First-principles data

r2SCAN+rVV10 predicts that GeNNaSe [Pca2<sub>1</sub>, #29] has a V/N of 17.9 Å3/atom.
r2SCAN meta-GGA gives BiCsO<sub>9</sub>Re<sub>2</sub> [P-1, #2] a V/N of 19.1 Å3/atom.
Experiment gives FK (Fm-3m) a volume of 19.11 Å³/atom (diffraction). r2SCAN meta-GGA predicts that carobbiite (FK) has a V/N of 18.7 Å3/atom.
Experimentally, CrKS2 (R-3m) has a volume of 19.99 Å³/atom (diffraction). r2SCAN meta-GGA gives CrKS<sub>2</sub> [R-3m, #166] a V/N of 20.4 Å3/atom.
Measurements on unstrained La2O2S (P-3m1) find a volume of 19.70 Å³/atom (diffraction). DFT (PBEsol) predicts that hexagonal La<sub>2</sub>O<sub>2</sub>S (+1.5% biaxial strain parallel to (0001)) has a V/N of 19.5 Å3/atom.
Experiment gives UAsTe (I4/mmm) a volume of 24.74 Å³/atom (diffraction). DFT (PBE) gives UAsTe [I4/mmm] a V/N of 25.1 Å3/atom.
r2SCAN meta-GGA gives Bi<sub>2</sub>F<sub>5</sub>K<sub>3</sub>O<sub>2</sub> [Cmc2<sub>1</sub>, #36] a V/N of 19.1 Å3/atom.
As measured, Ce2Ge2Mg (P4/mbm) has a volume of 24.92 Å³/atom (diffraction). r2SCAN meta-GGA predicts that Ce<sub>2</sub>Ge<sub>2</sub>Mg [P4/mbm, #127] has a V/N of 24.9 Å3/atom.
r2SCAN meta-GGA gives K<sub>2</sub>O<sub>3</sub>Ti [Cmcm, #63] a V/N of 15.8 Å3/atom.
r2SCAN meta-GGA predicts that Co<sub>2</sub>H<sub>6</sub>LiTa [Fm-3m, #225] has a V/N of 6.7 Å3/atom.
r2SCAN meta-GGA predicts that FNa<sub>4</sub>O<sub>4</sub>V [P2<sub>1</sub>, #4] has a V/N of 14.8 Å3/atom.
r2SCAN+rVV10 gives BeHfO<sub>4</sub>Rb<sub>2</sub> [I-4, #82] a V/N of 16.1 Å3/atom.
DFT-LDA predicts that Mo<sub>2</sub>Nb [P-3m1, #164] has a V/N of 15.8 Å3/atom.
r2SCAN+rVV10 predicts that BeSiTe<sub>4</sub>Tl<sub>2</sub> [I-42m, #121] has a V/N of 29.2 Å3/atom.
DFT (PBE) gives LaScBr3Cl3 [R3] a V/N of 38.6 Å3/atom.
In the lab, YNiSb (F-43m) at ambient pressure shows a volume of 20.96 Å³/atom (diffraction). BLYP gives YNiSb [F-43m] (at 1.5 GPa) a V/N of 22.2 Å3/atom.
In the lab, SSc (Fm-3m) at ambient pressure shows a volume of 17.23 Å³/atom (diffraction). DFT (PBE) gives rock-salt SSc (7.5 GPa) a V/N of 16.5 Å3/atom.
r2SCAN+U gives KCrF4 [P4/mmm] a V/N of 15.3 Å3/atom.
As measured, AsB (F-43m) at ambient pressure has a volume of 13.63 Å³/atom (diffraction). DFT (PBE) predicts that cubic AsB [F-43m, #216] (2.5 GPa) has a V/N of 13.6 Å3/atom.
AM05 gives TaTi2C3 [P-3m1] a V/N of 10.3 Å3/atom.
r2SCAN+rVV10 gives V4S9Br4 [P4/nmm] a V/N of 24.6 Å3/atom.
Experimentally, unstrained BaO3Ti (R3m) has a volume of 12.85 Å³/atom (diffraction). DFT-LDA predicts that rhombohedral BaO<sub>3</sub>Ti ([0001] axis strained uniaxially by +1.5%) has a V/N of 12.5 Å3/atom.
r2SCAN meta-GGA predicts that K<sub>2</sub>LaNpO<sub>6</sub> [I4/m, #87] has a V/N of 16.7 Å3/atom.
r2SCAN meta-GGA gives K2EuNbO4S [P4/nmm] a V/N of 19.8 Å3/atom.